r²SCAN predicts that FeTiSb (P4/nmm) has a mean atomic volume of 17.8 A^3/atom.
r2SCAN+rVV10 gives BiOS (P1) a mean atomic volume of 19.6 A^3/atom.
LDA gives AgNi4Sb (C2/m) a mean atomic volume of 12.5 A^3/atom.
PBEsol gives Fe5PtNi6 (Immm) a mean atomic volume of 11.2 A^3/atom.
r2SCAN+rVV10 gives Ru2HfTe6 (R-3m) a mean atomic volume of 27.5 A^3/atom.
PET-OMAD-S (machine-learned potential) predicts that Cd3AsBr2Cl (Pm) has a mean atomic volume of 33.7 A^3/atom.
r²SCAN gives HfZr2VN4 (C2) (remark: doubtful) a mean atomic volume of 11.4 A^3/atom.
r²SCAN gives InScS3 (Fddd) a mean atomic volume of 22.2 A^3/atom.
r2SCAN+rVV10 gives FeAl (Imma) (+3% biaxial strain in the (001) plane) a mean atomic volume of 13.2 A^3/atom. Experimentally, unstrained FeAl (Pm-3m) has a volume of 12.32 Å³/atom (diffraction).
PBEsol predicts that BePbSn2Te4 (P2/m) has a mean atomic volume of 28.6 A^3/atom.
r²SCAN predicts that NiLuLiGe (F-43m) has a mean atomic volume of 14.6 A^3/atom.
r2SCAN+U+rVV10 gives MoVO5 (P4/n) a mean atomic volume of 12.7 A^3/atom. As measured, it has a volume of 13.30 Å³/atom (diffraction).